Experimental results

## Ga2O3 (R-3c, film, alpha (corundum, rhombohedral), in the basal plane)
Experimental results
electron mass: 0.297 m_e

## Te (P3121, in the basal plane)
Experimental results
electron mass: 0.104 m_e

## CdSe (P63mc, along c)
Experimental results
electron mass: 0.115 m_e